Simulation summary

1. Ag<sub>4</sub>Ga<sub>3</sub>AlTe<sub>8</sub> (P-4, tetragonal): r2SCAN+rVV10 shear modulus 17 GPa, elastic modulus (E) 46 GPa
2. Cr<sub>2</sub>(PO<sub>4</sub>)I (P2<sub>1</sub>/c, monoclinic): r2SCAN+U shear modulus 38.7 GPa, elastic modulus (E) 101 GPa, Poisson ratio 0.31, crystal density 4.38 g/cm³, K 83.1 GPa, universal anisotropy index A^U 1.8
3. BaAg<sub>8</sub>Al<sub>4</sub> (I4/mmm, tetragonal): r2SCAN shear modulus 22.8 GPa, elastic modulus (E) 62.6 GPa, Poisson ratio 0.37, crystal density 7.53 g/cm³, K 81.6 GPa, universal anisotropy index A^U 2.1
4. Ca2MgPt4Al3 (P-4m2): r2SCAN shear modulus 29.9 GPa, elastic modulus (E) 82.1 GPa, Poisson ratio 0.37, crystal density 8.51 g/cm³, K 106 GPa, universal anisotropy index A^U 0.54
5. Ag<sub>2</sub>Mn<sub>3</sub>(P<sub>2</sub>O<sub>7</sub>)<sub>2</sub> (P-1, triclinic): r2SCAN+U shear modulus 34 GPa, elastic modulus (E) 92 GPa
6. Sr<sub>5</sub>Cr<sub>2</sub>N<sub>7</sub> (P-1, triclinic): r2SCAN shear modulus 44 GPa, elastic modulus (E) 113 GPa
7. Be2(BO3)(OH)·H2O (P1): r2SCAN+rVV10 shear modulus 50.8 GPa, elastic modulus (E) 126 GPa, Poisson ratio 0.24, crystal density 2.09 g/cm³, K 60.5 GPa, universal anisotropy index A^U 4.1; vs lab value: Be2(BO3)(OH)(H2O) (berborite): density 2.05 g/cm³
8. NbRhGe (Pnma, orthorhombic): r2SCAN shear modulus 99 GPa, elastic modulus (E) 258 GPa
9. LiIr<sub>3</sub> (Imm2, orthorhombic): r2SCAN shear modulus 126 GPa, elastic modulus (E) 325 GPa
10. Yb<sub>2</sub>Sn<sub>2</sub>O<sub>7</sub> (Fd-3m, cubic): r2SCAN shear modulus 103 GPa, elastic modulus (E) 261 GPa, Poisson ratio 0.27, crystal density 8.41 g/cm³, K 186 GPa, universal anisotropy index A^U 0.05; vs lab value: bulk modulus 192 GPa (polycrystal, ultrasonic resonance)
11. La<sub>5</sub>In<sub>4</sub>Al (P4/mmm, tetragonal): r2SCAN shear modulus 22.8 GPa, elastic modulus (E) 59.5 GPa, Poisson ratio 0.31, crystal density 6.47 g/cm³, K 51.5 GPa, universal anisotropy index A^U 3.6
12. BaSe2O5 (P21/c): r2SCAN shear modulus 20.5 GPa, elastic modulus (E) 52.2 GPa, Poisson ratio 0.27, crystal density 4.74 g/cm³, K 37.9 GPa, universal anisotropy index A^U 0.48